DFT results

Within hybrid DFT (HSE06), Rb3AgF4 (Pmn21, No. 31) is found to have a calculated E_g (direct) of 4.77 eV and a calculated E_g (with SOC) of 4.23 eV.
Within hybrid DFT (HSE06), C4H6N4O3S2 (P-1, No. 2) is found to have a calculated E_g (direct) of 4.47 eV and a calculated E_g (with SOC) of 4.40 eV.
CaPbCu2SnTe4 (P1) was studied in hybrid DFT (HSE06), where its calculated E_g (direct) equals 0.45 eV.
Within hybrid DFT (HSE06), Rb2GdInO4 (P-3m1) is found to have a calculated E_g (direct) of 3.50 eV.
MnWO4 (Cmcm) was studied in hybrid DFT (HSE06), where its calculated E_g (direct) equals 4.69 eV and its calculated E_g (with SOC) equals 4.58 eV.
Within hybrid DFT (HSE06), caesium diuranate (C2/m, No. 12) is found to have a calculated E_g (direct) of 3.52 eV, a calculated E_g (with SOC) of 2.96 eV and a calculated minimum direct band gap with spin-orbit coupling of 2.96 eV.
Within hybrid DFT (HSE06), Zn2Sn2SbP3 (C2) is found to have a calculated E_g (direct) of 1.06 eV, a calculated E_g (with SOC) of 0.99 eV and a calculated minimum direct band gap with spin-orbit coupling of 0.99 eV.
Al4Sb3As (P-43m) was studied in hybrid DFT (HSE06), where its calculated E_g (direct) equals 1.57 eV, its calculated E_g (with SOC) equals 1.22 eV and its calculated minimum direct band gap with spin-orbit coupling equals 1.37 eV.
As measured, BiSb3Te6 (alloy, R-3m) has a band gap of 0.17 eV (FTIR absorption edge). Within hybrid DFT (HSE06), BiSb3Te6 (Cm) is found to have a calculated E_g (direct) of 0.52 eV, a calculated E_g (with SOC) of 0.12 eV and a calculated minimum direct band gap with spin-orbit coupling of 0.12 eV.
As measured, AgAlS2 (I-42d) has a band gap of 3.13 eV (single crystal, room-temperature gap). silver thioaluminate (P3m1, No. 156) was studied in hybrid DFT (HSE06), where its calculated E_g (direct) equals 2.94 eV.
CaCuAs (P63/mmc, No. 194) was studied in hybrid DFT (HSE06), where its calculated E_g (direct) equals 1.21 eV and its calculated E_g (with SOC) equals 0.45 eV.
C11H12N2O3S (P-1, No. 2) was studied in hybrid DFT (HSE06), where its calculated E_g (direct) equals 3.70 eV and its calculated E_g (with SOC) equals 3.66 eV.
K2U2TiTe6 (C2/m, No. 12) was studied in hybrid DFT (HSE06), where its calculated E_g (direct) equals 0.66 eV.
potassium tetrasilicate (P-1, No. 2) was studied in hybrid DFT (HSE06), where its calculated E_g (direct) equals 6.36 eV and its calculated E_g (with SOC) equals 6.27 eV.
Within hybrid DFT (HSE06), GdTbAg2Se4 (Cmm2, No. 35) (remark: 4f levels left out) is found to have a calculated E_g (direct) of 1.82 eV.
Experimentally, Al2TiO5 (Cmcm) has a density of 3.7 g/cm³. Within hybrid DFT (HSE06), beta-dialuminium titanium pentaoxide (Cmcm, No. 63) is found to have a calculated E_g (direct) of 5.10 eV, a density of 3.74 g/cm³ and an energy above the convex hull of competing phases of 18 meV per atom.